With r²SCAN with HSE06 band edges, we obtain for Ga vacancy in In3GaO6 (space group R-3) (site 3a at 0 0 0, in the growth that favours it most) an E_form at the VBM (q = +2) of 4.16 eV, an E_form at the VBM (q = +1) of 4.87 eV, an E_form at the VBM (q = 0) of 6.35 eV, an E_form at the VBM (q = -2) of 9.70 eV and an E_form at the VBM (q = -3) of 11.85 eV.
With r²SCAN+U+rVV10, we obtain for MoBrCl3 (space group P-1) an average spin moment m_s per Mo site including the moments it induces of 2 μB.
Calculations on trigonal thallium thulium tin bromide (TlTmSnBr₆) (space group P312, No. 149) with r²SCAN+rVV10 yield a m* of holes parallel to the (001) plane of 2.4 m_0 and an effective mass of holes in the c direction of 3.6 m_0.
With r²SCAN with HSE06 band edges, we obtain for Mg on Y's site in KY3F10 (space group Fm-3m) an emission FWHM at 300 K for electron capture in charge state 0 of 1.04 eV.
Calculations on triclinic AlGaLi₂Se₂Te₂ (space group P1, No. 1) with MS1 yield a hole effective mass (harmonic mean over directions) of 0.461 m_0.
Calculations on rhombohedral ordered Cd₀.₈Zn₀.₂F₂ (space group R-3m, No. 166) with r2SCAN yield an electron effective mass of 0.43 m_0.
With r²SCAN+rVV10 shifted to the HSE06 gap, we obtain for monoclinic europium ytterbium iodide (EuYbI₄) (space group P2/m, No. 10) a direct absorption onset at α = 1 μm⁻¹ of 2.83 eV, a calculated optical absorption onset relative to E_g of 0.05 eV, a direct absorption onset at α = 10 μm⁻¹ of 3.37 eV, a linear absorption coefficient (direct transitions, 589 nm) of 0.00 per μm and an ideal solar conversion efficiency of a 0.5 micron thick PV cell without phonon-assisted absorption of 6.5 %.
With r2SCAN, we obtain for tetragonal calcium rhodium gallium germanide (CaRh₂GaGe) (space group I4mm, No. 107) a L* (CIELAB colour) of 76, an a* value of 2, a CIELAB b* of 3 and a chroma C* of 3.
With r2SCAN, we obtain for rhombohedral sodium lithium gold carbide (Na₂LiAu₃C₆) (space group R32, No. 155) a formation energy per atom of 0.16 eV/atom.
With vdW-DF2, we obtain for rhombohedral manganese ruthenium antimonide (MnRu₂Sb) (space group R-3m, No. 166) an average DOS within approximately ±0.4 eV of the Fermi level of 0.547 states/eV per atom and a maximum site-projected spin moment of 3.615 μB. In experiments on MnRu2Sb (Fm-3m), the ordered moment is 4.4 μB (for Mn, neutron diffraction).
With r²SCAN+U, we obtain for Mg2MoO4 (space group P4122) a largest atom-resolved magnetic moment of 1.08 μB, a μ_0M of 0.00 T and a magnetic energy difference ΔE = E_other − E_FM (lowest-energy other order) of -44 meV per magnetic atom.
Calculations on orthorhombic CaAg (001) on top of cubic sodium fluoride (100) with r²SCAN+rVV10 yield a minimum atom–atom distance between film and substrate of 2.33 Å and an interface dipole potential of 2.10 eV.
With r²SCAN+U+rVV10, we obtain for a (001)-oriented surface of tetragonal BrFeO₃Sr₂ (space group P4/nmm, No. 129) (top layer Br, then Sr, from the bulk band edges) a surface ionisation energy of 6.62 eV.
Calculations on a (100)-oriented surface of orthorhombic ordered Mg₀.₆Zn₀.₄ (space group Immm, No. 71) (4.4 Å thick film) with r2SCAN yield a surface formation energy of 0.86 J m-2.
Calculations on a (001)-oriented surface of orthorhombic barium metavanadate (space group C222, No. 21) with r²SCAN+rVV10 yield a surface formation energy of 0.69 J m-2.
Calculations on tetragonal Br₂FHRa₂ (space group P4/nmm, No. 129) with r2SCAN yield a G of 16 GPa and a tensile modulus of 41 GPa.
Calculations on monoclinic lead yttrium tantalum oxide (Pb₂YTaO₆) (space group C2/m, No. 12) with r²SCAN shifted to the HSE06 gap yield a refractive index in the long-wavelength limit of 2.34, an optical dielectric constant of 5.48, a refractive index at a wavelength of 589 nm of 2.43, a long-wavelength refractive-index anisotropy of 0.040, a Δn(589 nm) of 0.054 and an Abbe no. of 19.
Calculations on cubic barium platinum silicide (BaPtSi) (space group P2₁3, No. 198) with r2SCAN yield a formation energy per atom of -1.08 eV/atom.
Calculations on the strontium germanate/lanthanum aluminate interface grown on LaAlO₃(001) with a dielectric-dependent hybrid + SOC (remark: this method failed a lab check: barrier for electrons) yield a ΔE_c (second layer relative to the first layer) of 3.118 eV.
With HSE06, we obtain for H as an interstitial at the interface of AlN on GaN(0001) (2.85×10¹⁴ per cm²) an energy of segregation to the interface from within AlN of 0.00 eV and a band offset shift (AlN − GaN) of -0.17 eV.
Calculations on orthorhombic CeCl₂RbTe (space group Cmcm, No. 63) with r²SCAN+rVV10 yield an energy above hull (E_hull) of 67 meV per atom, an energy of cohesion of 4.26 eV/atom, a theoretical density of 3.97 g/cm³ and a ΔE_f with SOC of -2.194 eV/atom.
Calculations on orthorhombic CdSTe₄Zn₄ (space group Imm2, No. 44) with r²SCAN and r²SCAN+rVV10 yield an index of refraction for a-polarized light of 2.727, a refractive index for light polarized along the b axis of 2.703 and a refractive index for light polarized along the c axis of 2.728.
Calculations on Mn on Zn's site in Zn2SeS (space group R3m) (site 3a at 0 0 0, in the growth that favours it most) with r²SCAN with HSE06 band edges yield an E_form at the VBM (q = -1) of 3.70 eV.
Calculations on BaIn2 (space group Imma) with r2SCAN yield a resistivity–mean free path product along the worst axis of 84.1 ×10⁻¹⁶ Ω m².